At the r2SCAN meta-GGA level, ordered Hf$_{0.5}$Ti$_{0.5}$Os in P4/mmm shows an energy of formation of -0.7 eV/atom.
According to r2SCAN meta-GGA, body-centered cubic vanadium (+0.75% isotropic strain within the (110) plane) has a density of states within about 0.2 eV of the Fermi level of 1.664 states/eV per atom, a mean Fermi velocity of 4.114 10⁵ m/s, a Drude plasma energy (mean over directions) of 8.173 eV, a resistivity times mean free path, ρλ (mean over directions) of 3.550 10⁻¹⁶ Ω m², an energy relative to the unstrained cell of 0.736 meV/atom and a mean in-plane stress, positive in tension of 0.920 GPa. In the lab, unstrained V (Im-3m) shows a plasma energy of 5.29 eV (from infrared Drude fit, optical).
According to DFT (PBEsol), cesium hexafluorohafnate (Cs$_{2}$HfF$_{6}$) in P-3m1 has an energy of formation of -3.4 eV/atom.
According to r2SCAN meta-GGA, Y6RuGa in P21/m has a volume of 28 Å³/atom.
According to r2SCAN+rVV10, Rb2ZnI4 in P21/m has a net moment of 0.0 μB/atom.
According to HSE06 hybrid DFT, Ba1 O4 Sr1 Ti1 in C2/m has a calculated band gap of 5.3 eV.
At the PET-OMAD-S (machine-learned potential) level, nickel monoboride (NiB) in Cmcm (-0.8% isotropic strain within the (100) plane) shows a volume of 8 Å³/atom. In experiments on unstrained NiB (Cmcm), the volume is 8.02 Å³/atom (diffraction).
According to r2SCAN+rVV10, Co1 Sb1 Se1 in P2$_{1}$/c has a net moment of 0.0 μB/atom.
According to DFT (PBE), Hf1 N1 Ti1 in Cmmm has a volume of 14 Å³/atom.
At the HSE06 hybrid DFT level, α-GaO(OH) in Pnma shows a calculated least direct gap of 5.57 eV. Experimentally, GaO(OH) (α, orthorhombic, Pnma) has an optical gap of 5.27 eV (direct allowed, sol-gel film on quartz annealed at 300 C, UV-VIS absorption).
According to DFT-LDA, tetragonal PTO (-2.4% biaxial strain in (001), no Poisson relaxation) has an energy relative to the unstrained cell of 19.73 meV/atom and a mean in-plane stress, positive in tension of -11.14 GPa.
According to GFN1-xTB (tight binding), diamond-cubic germanium in Fd-3m (external pressure of 1.5 GPa) has a density of states within about 0.2 eV of the Fermi level of 0.027 states/eV per atom.
According to r2SCAN meta-GGA, cadmium metaborate (CdB$_{2}$O$_{4}$) in C2 has a volume of 9 Å³/atom.
At the DFT (PBE) level, As1 Ga1 S2 Zr2 in P-4m2 shows a density of 6.03 g/cm³, a cohesive energy of 5.23 eV/atom and a states at Fermi level of 0.14 per eV per atom.
At the r2SCAN meta-GGA level, Mn1 O4 Rh1 Zn1 in Imma shows a net moment of 0.0 μB/atom.
At the r2SCAN meta-GGA level, H4 Na3 Pt1 in Pmmm shows a logarithmic mean energy of the phonons that couple in r2SCAN of 45.6 meV and a product of λ and the phonons' mean square energy in r2SCAN of 2349 meV².
According to r2SCANh, F8 Ti1 V1 in P4/mmm has an energy of formation of -3.4 eV/atom.
At the DFT (PBE) level, Ca1 Mg1 O6 Te2 in R3 shows a density of 3.68 g/cm³, an energy above competing phases of 50 meV/atom and a cohesive energy of 4.49 eV/atom.
At the DFT (PBE) level, Ag2 Ca1 Sc1 in Fm-3m shows an energy of formation of -0.2 eV/atom.
According to DFT (PBEsol), cristobalite-type boron arsenate in I-4 (external pressure of 2.5 GPa) has a volume of 11 Å³/atom. In experiments on BAsO4 (I-4) at ambient pressure, the volume is 11.26 Å³/atom (diffraction).
At the r2SCAN+rVV10 level, In1 Ni6 Te2 in I4mm shows a largest atomic moment of 0.25 μB, a magnetisation of 0.00 T, a size of the spin polarisation at Fermi level of 0.0 % and a lead of parallel spins over the best other order of 0.0 meV per magnetic atom.
At the DFT (PBEsol) level, hcp rhenium (remark: doubtful) shows a mean Fermi velocity of 5.163 10⁵ m/s.
At the r2SCAN+rVV10 level, thiogallate-type cadmium aluminum selenide shows a density of 4.48 g/cm³, an energy above competing phases of -23 meV/atom and a cohesive energy of 3.76 eV/atom. As measured, CdAl2Se4 (I-4) has a density of 4.54 g/cm³ (tetragonal, chalcopyrite type, calculated from X-ray cell).
At the r2SCAN meta-GGA level, Sm2O3 in C2/m shows a density of 7.72 g/cm³ and an energy above competing phases of 14 meV/atom. When it is measured, the density is 7.43 g/cm³ (monoclinic).
At the DFT (PBEsol) level, B2NP in P3m1 shows an energy of formation of -0.3 eV/atom.
According to HSE06 hybrid DFT, boron nitride (BN) in P-6m2 has a calculated band gap of 0.0 eV. As measured, BN (hexagonal, P63/mmc) has a band gap of 6.0 eV (direct).
At the r2SCAN+D4 level, germanium ditelluride (GeTe$_{2}$) in Pc shows a net moment of 0.0 μB/atom.
According to r2SCAN+rVV10, ordered Cs$_{0.25}$Rb$_{0.75}$F in Pm-3m has a volume of 23 Å³/atom.
At the HSE06@PBE level, C2 Pt1 Rb2 in P-3m1 shows a calculated band gap of 1.9 eV.
At the r2SCAN meta-GGA level, monoclinic NaOH in P21/m shows a density of 2.16 g/cm³ and a cohesive energy of 3.52 eV/atom. When NaOH (Cmcm) is measured, the density is 2.03 g/cm³ and the cohesive energy is 999.75 kJ/mol (enthalpy of atomisation at 298.15 K).
At the DFT (PBE) level, Lu1 Te2 Zr2 in I4mm shows a density of 7.17 g/cm³, an energy above competing phases of 130 meV/atom, a cohesive energy of 5.01 eV/atom and a states at Fermi level of 0.31 per eV per atom.
According to WC, Ca1 Ga1 H1 Sn1 in P3m1 (keeping the CaGaGeH lattice) has a density of states within about 0.2 eV of the Fermi level of 0.026 states/eV per atom.